DFT results

Calculations on NiSrAs (space group No. 194) with r2SCAN meta-GGA yield an unscreened free-electron (Drude) plasma energy of 4.14 eV, a minimum unscreened plasma energy over polarizations of 0.92 eV, an energy of the lowest-lying plasmon of 13.84 eV, an αs (opaque sample) of 50 % and a hyperbolic window width of 0.36 eV.
With r2SCAN meta-GGA, we obtain for Ag3SeF2 (space group No. 71) a volume-normalised absorption cross-section of a small spherical particle in water over 400–700 nm of 21 μm²/μm³ and a volume-normalised absorption cross-section of a small spherical particle in water over 700–1350 nm of 5.2 μm²/μm³.
Calculations on valence-band holes in pyrochlore-type scandium pyrosilicate with r²SCAN+SOC yield a Seebeck coefficient α for a doping density of 1e+18/cm³ at 600 K of 825 μV/K, a Seebeck coefficient α for a doping density of 1e+19/cm³ at 600 K of 627 μV/K, a Seebeck coefficient α for a doping density of 1e+20/cm³ at 600 K of 429 μV/K and a Seebeck coefficient α for a doping density of 1e+21/cm³ at 600 K of 230 μV/K.
With r2SCAN meta-GGA, we obtain for AuRhSc2 (space group No. 123) a number of electrons in occupied 3d states per Sc atom of 1.8, a Sc 3d-band center vs. EF (occupied states) of -2.55 eV, a number of electrons in occupied 4d states per Rh atom of 8.5, a Rh 4d-band center vs. EF (occupied states) of -2.62 eV, a number of electrons in occupied 5d states per Au atom of 9.6 and an Au 5d-band center vs. EF (occupied states) of -5.57 eV.
With r²SCAN+rVV10, we obtain for ordered Cs0.25Rb0.5K0.25Cl (space group No. 10) a hole effective mass along the b axis of 3.1 m0, an effective mass of holes at an angle of 4° to [101] of 3.3 m0 and an effective mass of holes at an angle of 3° to [10−1] of 6.4 m0.
Calculations on KSb (space group No. 19) with r²SCAN+rVV10 yield a convex hull distance ΔE_hull of 0.0 meV/atom, an atomisation energy per atom of 2.42 eV atom⁻¹, a ρ_calc of 3.51 g/cc and a DFT+SOC formation energy of -0.565 eV atom⁻¹. In the lab, KSb (P21/c) shows a density of 3.52 g/cm³ (X-ray) and a formation enthalpy of -82.42 kJ/mol (298.15 K, National Bureau of Standards selected value).
With r2SCAN meta-GGA, we obtain for Zn16MgSc2 (space group No. 160) a V/N of 15.2 Å³ per atom.
Calculations on MnTl3Sb2S6 (space group No. 2) with r²SCAN shifted to the HSE06 gap yield a RI (long-wavelength limit) of 3.55, an optical dielectric constant of 12.6, a refractive index n (λ = 589 nm) of 4.18, a long-wavelength Δn of 0.535, a birefringence (λ = 589 nm) of 0.594 and a photon energy hν at the 1 per micron onset of direct absorption of 0.79 eV.
With r²SCAN+U, we obtain for Ga2Zn11O14 (space group No. 160) (spin-unpolarized) a calculated energy band gap of 1.29 eV.
With r2SCAN meta-GGA, we obtain for Sc3BSe6 (space group No. 36) a nearest-neighbour B–Se distance of 2.06 angstrom and a nearest-neighbour Sc–Se distance of 2.65 angstrom.
With rev-vdW-DF2, we obtain for ZrTeHBr (space group No. 160) a formation enthalpy of -1.13 eV atom⁻¹.
Calculations on Pb4CaTe5 (space group No. 139) with r²SCAN+rVV10 shifted to the HSE06 gap yield a calculated onset energy in excess of the band gap Eg of 0.08 eV, a photon energy hν at the 10 per micron onset of direct absorption of 1.79 eV, an optical absorption coefficient for vertical transitions at a wavelength of 589 nm of 46 per μm and an ideal solar cell efficiency η (thickness L = 0.5 μm, direct absorption) of 29.8 %.
With r²SCAN+rVV10, we obtain for Sn3MnSe4 (space group No. 65) a shear modulus of elasticity of 29.9 GPa, a modulus of elasticity of 76.7 GPa, a Poisson's coefficient ν of 0.28, a ρ_calc of 6.02 g/cc, a bulk modulus of 59.2 GPa and an A^U of 1.8.
With r2SCAN meta-GGA, we obtain for Eu3Mg5Ge5 (space group Pnma) a mean Bader atomic volume of europium of 22.1 Å3, a mean Bader atomic volume of magnesium of 7.3 Å3 and a mean Bader atomic volume of germanium of 38.8 Å3.
Calculations on a substitutional fluorine impurity at the selenium site in W3Se4S2 (space group No. 187) (Wyckoff position 2g (0, 0, 0.4)) with r²SCAN+rVV10 with HSE06 band edges (remark: further charges may be stable; The perfect crystal gains by a distortion that a defect or a carrier set off in another calculation, so it is probably unstable at 0 K, and these numbers are for the undistorted form) yield an unpaired electron number in the q = +1 state of 0.00 and an unpaired electron number in the q = 0 state of 1.
Calculations on Np3MgK4O12 (space group No. 229) with r²SCAN+U yield a convex hull distance ΔE_hull of 16 meV/atom and a ρ_calc of 6.06 g/cc.
With r2SCAN meta-GGA, we obtain for TiGeO4 (space group No. 65) a one-dimensional r.m.s. amplitude of vibration of titanium atoms at 0 K of 0.039 angstrom, a one-dimensional r.m.s. amplitude of vibration of germanium atoms at 0 K of 0.033 angstrom and a one-dimensional r.m.s. amplitude of vibration of oxygen atoms at 0 K of 0.051 angstrom.
Calculations on Na3Hg2 (space group P42/mnm) with r2SCAN meta-GGA yield a colour parameter L* of 90, an a* value of 1, a CIE b* of 8 and a CIELAB chroma of 9.
Calculations on Mo(SO4)2 (space group P-1) with r²SCAN+U+rVV10 yield a C45 of 0.2 GPa, a C46 of -0.5 GPa and a C56 of 6.0 GPa.
With r²SCAN with HSE06 band edges, we obtain for a substitutional cadmium impurity at the silver site in silver(I) selenite (Ag2SeO3) (space group No. 14) (at (0.23, 0.08, 0.13) on a 4e lattice site) a (+1/−1) defect level above the top of the valence band of 2.80 eV.
Calculations on InSn (space group P4/mmm) (at 1 GPa) with r2SCAN meta-GGA yield a mean density of states in a window of roughly ±0.2 eV centred on EF of 0.478 states/eV per atom and a Fermi-surface average of vF of 12.15 10⁵ m/s.
Calculations on Au4AgLa2Si3 (space group No. 115) with r2SCAN meta-GGA yield a nearest-neighbour Au–Si distance of 2.41 angstrom, a nearest-neighbour Ag–Au distance of 2.65 angstrom and a nearest-neighbour La–Si distance of 3.35 angstrom.
With HSE06 hybrid DFT, we obtain for the (110) surface plane of InAgTeS (space group No. 9) (top layer Ag, then Te, from the bulk band edges) an E_vac − E_VBM of 5.76 eV.
With r2SCAN meta-GGA, we obtain for the (001) surface plane of TaInSr2O6 (space group No. 14) (top layer 2 O, then InTa and, on the other side, top layer O, then 2 Sr) a mean surface energy γ of 1.26 J/m2, an occupied surface-state level above the bulk VBM of 0.69 eV, an unoccupied surface-state position below the conduction band edge of 0.97 eV and a tensile surface stress averaged over both faces and all in-plane directions of 1.5 N/m.
Calculations on Al4In3P4As3 (space group No. 160) (under 3 GPa) with DFT (PBEsol) yield an electron band mass of 0.35 m0.
With r²SCAN+rVV10 with HSE06 band edges, we obtain for a substitutional aluminum impurity at the silicon site in ordered SiSe1.5S0.5 (space group No. 8) (in the growth environment that most promotes this defect) (remark: further charges may be stable) a formation energy (charge 0, Fermi level at VBM) of 0.75 eV and a formation energy (charge -1, Fermi level at VBM) of 1.73 eV.
With r²SCAN+rVV10, we obtain for single-layer MoS2 contacted by Ru(10-11) a work per unit area to rigidly separate the interface of 1.873 J/m2, a sheet-to-surface distance of 1.993 angstrom, a contact work function of 5.055 eV and an E_vac(with sheet) − E_vac(without sheet) of -0.040 eV.
With r2SCAN meta-GGA, we obtain for Sc4RhZn3 (space group P4/mmm) a Vzz(Rh) of -2.23 ×10²¹ V/m² and a (Vxx − Vyy)/Vzz at the Rh site of 0.00.
Calculations on Be2Pd (space group No. 139) (spin-orbit: if heavy) with linear response in r²SCAN yield a dimensionless e-ph coupling constant of 0.57.
With r2SCAN meta-GGA, we obtain for SnRhRuNb (space group No. 119) a λ at the reflectance dip of 740 nm and a dip reflectance of 52 %.
With r2SCAN meta-GGA, we obtain for Cs3Cu2I5 (space group Pnma) a calculated energy band gap of 2.89 eV. In experiments on it, the optical gap is 4.25 eV (as the lowest-energy peak, at 10 K, by photoluminescence excitation spectroscopy, on a single crystal).
Calculations on the (112) surface of LaPd2Sb2 (space group P4/nmm) with r2SCAN meta-GGA yield a specific surface energy of 0.74 J/m2.